Tl2PdBr3F [Amm2] | r2SCAN+rVV10 | computed bandgap 0.79 eV
Ba2LaTaO6 [C2/m], Ba vacancy | r2SCAN with HSE06 band edges (remark: further charges may be stable) | 300 K emission peak width (FWHM) for capture of a CBM electron by the -1 charge state 0.74 eV
GeSiC [P3m1], at 6 GPa | DFT (PBEsol) | ρλ along the c-axis 16.99 10⁻¹⁶ Ω m²
Ni4CuAl3 [P4/mmm] | r2SCAN meta-GGA (remark: metallic, and in good metals electrons carry most of the heat) | electronic thermal conductivity from the Wiedemann–Franz law at 300 K 110 W/m-K | Debye temperature TD 458 K | minimal lattice thermal conductivity (k_min) 1.4 W/m-K
FePt6Zn5 [Immm, orthorhombic] | r2SCAN meta-GGA | density of states at the Fermi level with spin-orbit coupling 0.26 per eV per atom | atomization energy per atom with SOC 4.11 eV/atom
amorphous 73.7HfO2-21.1ZrO2-5.3Al2O3 (mol%) | r2SCAN with HSE06's shift (remark: a learned potential made the glass) | computed Tauc band gap 5.406 eV | refractive index at 633 nm 2.091
ScCo2B2C [I4/mmm, tetragonal] | r2SCAN meta-GGA | resistivity–mean free path product along the worst axis 48.7 ×10⁻¹⁶ Ω m²
Ba2Ge2Te5 [Pna2_1, orthorhombic], barium vacancy, Wyckoff position 4a (0.18, 0.06, 0.48) | r2SCAN+rVV10 with HSE06 band edges (remark: further charges may be stable) | unpaired electron count at charge -1 1 | unpaired electron count at charge -2 0.00
Mg5NiAu4 [P4/mmm, tetragonal] | r2SCAN meta-GGA | mean ε2 over 800–2500 nm (interband only, no Drude term) 35
Pb2CdO2ICl [Cm, monoclinic] | r2SCAN+rVV10 | CB effective mass mn* within the layers 0.38 m₀ | density of states effective mass for electrons 0.72 m₀ | 300 K effective density of conduction-band states NC 1.5e+19 per cm³ | energy distance from the lowest conduction band to the next 0.71 eV | valence-band hole effective mass 1.3 m₀ | hole effective mass parallel to the layers 1.1 m₀
TiMo2Ge6 [C222, orthorhombic] | r2SCAN meta-GGA | elastic tensor component C11 282 GPa | elastic tensor component C12 70.3 GPa | elastic tensor component C13 90.2 GPa | elastic tensor component C22 289 GPa | elastic tensor component C23 78.7 GPa | elastic tensor component C33 387 GPa
AuCrF6 [R-3, rhombohedral] | r2SCAN+U | elastic tensor component C15 -12.5 GPa
LaP3O9·3H2O [P-6, hexagonal] | r2SCAN meta-GGA | minimum H–O interatomic distance 0.97 angstrom | minimum P–O interatomic distance 1.49 angstrom | minimum La–O interatomic distance 2.54 angstrom
Rb2CaMgBi2 [P-4m2, tetragonal], neutral antisite rubidium on the calcium sublattice, periodic cell with 24 atoms | DFT (PBEsol) | total spin moment ms of the cell 1 Bohr magnetons | highest spin moment of any atom 0.130 Bohr magnetons
σ-Ta2Al | r2SCAN meta-GGA | E_f -0.30 eV/atom [expt.: formation enthalpy -34.2 kJ/mol, or -0.118 eV/atom (298 K, Knudsen effusion mass spectrometry)]
Na2SrGeS4 [R3c, rhombohedral] | PBE+D3 | lattice constant a 23.344 angstrom | cell parameter along the c axis 6.898 angstrom [expt.: a = 23.543, c = 6.946 Å (296 K, diffraction)]
Y8PdGa2 [C2/m, monoclinic] | r2SCAN meta-GGA | energy width ΔE of the hyperbolic window 0.00 eV | mean ε2 over 800–2500 nm (interband only, no Drude term) 35
BaYMgNbO6 [P1, triclinic] | r2SCAN meta-GGA | modulus of elasticity in shear 75.8 GPa | tensile modulus 193 GPa | negative ratio of transverse to axial strain 0.27 | crystal density 5.70 g/cm3 | inverse volume compressibility 139 GPa | universal anisotropy index A^U 0.28
NbMnCoPt [Pmmm, orthorhombic] | r2SCAN meta-GGA | on-site magnetic moment m_Nb -0.75 Bohr magnetons | on-site magnetic moment m_Mn 3.15 Bohr magnetons | on-site magnetic moment m_Co 0.93 Bohr magnetons
SrYSi4 [I-4m2, tetragonal], lattice parameters set to SrYAl4 values | DFT (PBEsol) | computed bandgap 0.00 eV
tetragonal Co2B(101) covered by cubic AuZn(100) | r2SCAN+rVV10 | work of separation (WoS) 3.40 J/m2 | minimum interfacial distance 2.11 angstrom | ΔΦ (film relative to the substrate) -0.153 eV
YPtAs [P6_3/mmc, hexagonal] | r2SCAN meta-GGA | critical temperature for superconductivity with Coulomb parameter μ* = 0.10 0.00 K | critical temperature for superconductivity with Coulomb parameter μ* = 0.16 0.00 K
double perovskite NiMnIn2O6 | r2SCAN+U | net spin moment 0.50 Bohr magnetons per atom
Cu2Al2TeS3 [C2] | r2SCAN meta-GGA | barycentre of the filled part of the Te 5p band referenced to the valence band edge Ev -2.90 eV | number of 3p electrons per sulfur atom in filled states 4.8 | barycentre of the filled part of the S 3p band referenced to the valence band edge Ev -4.34 eV
V6Mo [R-3, rhombohedral] | r2SCAN meta-GGA | E_f -0.04 eV/atom
Mg3Rh3Ga2 [Immm, orthorhombic] | r2SCAN meta-GGA | resistivity–mean free path product along the worst axis 26.4 ×10⁻¹⁶ Ω m²
CsZnBiSb [I4/mmm, tetragonal] | r2SCAN+rVV10 | E_f -0.32 eV/atom
LaZrAsO [P4/nmm, tetragonal] | r2SCAN meta-GGA | La-site Vzz 8.09 ×10²¹ V/m² | quadrupole asymmetry parameter for lanthanum 0.00 | absolute value of eQV_zz/h at the lanthanum nucleus 40.3 MHz | highest pure quadrupole resonance frequency of lanthanum 8.64 MHz | Zr-site Vzz 7.13 ×10²¹ V/m² | quadrupole asymmetry parameter for zirconium 0.00
majindeite (Mg2Mo3O8) | r2SCAN+U | elastic tensor component C11 359 GPa | elastic tensor component C12 134 GPa | elastic tensor component C13 104 GPa | elastic tensor component C33 245 GPa | elastic tensor component C44 60.7 GPa
La2YTaO7 [Cmcm, orthorhombic] | r2SCAN meta-GGA | number of 5d electrons per lanthanum atom in filled states 1.1 | barycentre of the filled part of the La 5d band referenced to the valence band edge Ev -2.53 eV | number of 4f electrons per lanthanum atom in filled states 0.2 | barycentre of the filled part of the La 4f band referenced to the valence band edge Ev -1.36 eV | number of 4d electrons per yttrium atom in filled states 1.1 | barycentre of the filled part of the Y 4d band referenced to the valence band edge Ev -2.18 eV
MgCdZnTe3, (010) film, about 9 Å thick (on the ordered crystal's own axes), with Se for the outermost Te | HISS | electron affinity 3.56 eV
Cu3Ag [C2/m, monoclinic] | r2SCAN meta-GGA | V/N 13.0 Å3/atom